{"compound": "CsCl-type ScRh", "method": "PBEsol", "remark": "doubtful: differences from other cells or methods may come from unequal k-meshes, smearings or other settings", "directionally averaged linear coefficient of thermal expansion (CTE) at 300 K [10⁻⁶/K]": 8.634, "Grüneisen constant γ at 300 K": 1.677}
{"compound": "B1 rubidium bromide", "system": "at 4.5 GPa", "method": "PBE", "remark": "doubtful", "directionally averaged linear coefficient of thermal expansion (CTE) at 300 K [10⁻⁶/K]": 13.96, "Grüneisen constant γ at 300 K": 1.136, "measured": "RbBr (Fm-3m) at ambient pressure: Grüneisen parameter = 1.37 (298.15 K, thermodynamic); RbBr (rock-salt, Fm-3m) at ambient pressure: linear thermal expansion coefficient = 36.98 10⁻⁶/K (single crystal, 270 K, interferometry)"}
{"compound": "CdHgTe2", "space_group": "R3m, no. 160", "method": "PBEsol", "remark": "doubtful", "directionally averaged linear coefficient of thermal expansion (CTE) at 300 K [10⁻⁶/K]": 5.579}
{"compound": "rock-salt yttrium arsenide", "space_group": "Fm-3m, no. 225", "method": "PBEsol", "remark": "doubtful: differences from other cells or methods may come from unequal k-meshes, smearings or other settings", "directionally averaged linear coefficient of thermal expansion (CTE) at 300 K [10⁻⁶/K]": 10.09, "Grüneisen constant γ at 300 K": 1.514}